crystal & space group & case & method & remark & result & measured \\
\hline
half-Heusler BiPdY & - & - & r2SCAN + spin-orbit coupling & The undoped crystal's own electrons and holes change the coefficient by 10 μV/K or more up to 10¹⁹ per cm³ at 300 K, up to 10²⁰ at 600 K and up to 10²⁰ at 900 K, and the second set's often at heavier doping and lower temperature too. Those values, of which some even have their sign reversed, hang on the gap, and on giving electrons and holes the same relaxation time. HSE06 gives these bands a gap of 0.12 eV & thermopower of the undoped material at 300 K assuming DOS-proportional scattering 141 μV K⁻¹; thermopower of the undoped material at 600 K assuming DOS-proportional scattering 103 μV K⁻¹; thermopower of the undoped material at 900 K assuming DOS-proportional scattering 86 μV K⁻¹ & - \\
LaBiIn2Se4 & P2/m & (100) surface, ending in half a plane of BiIn over Se & r2SCAN+rVV10 & - & isotropic part of the surface stress tensor (positive for tension) 0.1 N/m & - \\
magnesium mercury sulfide (MgHg$_{2}$S$_{3}$) & Imm2 & vacant Mg site & r2SCAN+rVV10 with HSE06 band edges & - & ε(+2/+4) − E$_{v}$ 0.44 eV; E$_{c}$ − ε(+2/+4) 1.10 eV; ε(0/+2) − E$_{v}$ 0.79 eV; E$_{c}$ − ε(0/+2) 0.75 eV; ε(-2/0) − E$_{v}$ 0.81 eV; E$_{c}$ − ε(-2/0) 0.73 eV & - \\
BaSrCa2Cu & P4/mmm & - & r²SCAN & - & product of resistivity and electron mean free path along the c direction 27.61 10⁻¹⁶ Ω m² & - \\
copper indium ruthenium oxide (Cu$_{2}$InRuO$_{6}$) & C2/c & - & r2SCAN+U & - & average Bader volume of Cu 11.2 Å³; average Bader volume of In 11.7 Å³; average Bader volume of Ru 9.9 Å³; average Bader volume of O 12.5 Å³ & - \\
Cd4Hg2SeSTe4 & C222 & -0.5% biaxial strain in the (001) plane & CAM-B3LYP & - & theoretical E$_{g}$^dir 3.145 eV & - \\
Dy-Mg-In compound DyMgIn & P$\bar{6}$2m & - & r²SCAN & - & resistivity temperature coefficient α at 300 K 0.35 % per K; resistivity ρ at T = 77 K 7.1 μΩ-cm; resistivity of a 8 nm nanowire along the most favorable of the three axes at 300 K 47 μΩ-cm; 300 K current-weighted mean free path of conduction electrons 23 nm; Drude lifetime τ$_{D}$ at T = 300 K 42 fs; electronic heat conductivity λ$_{e}$ at 300 K by the Wiedemann–Franz–Lorenz law 20 W/m·K & - \\
Ni-Sn compound NiSn & P6$_{3}$/mmc & - & r²SCAN & - & mean atomic volume 17 Å³/atom & volume 18.18 Å³/atom (diffraction) \\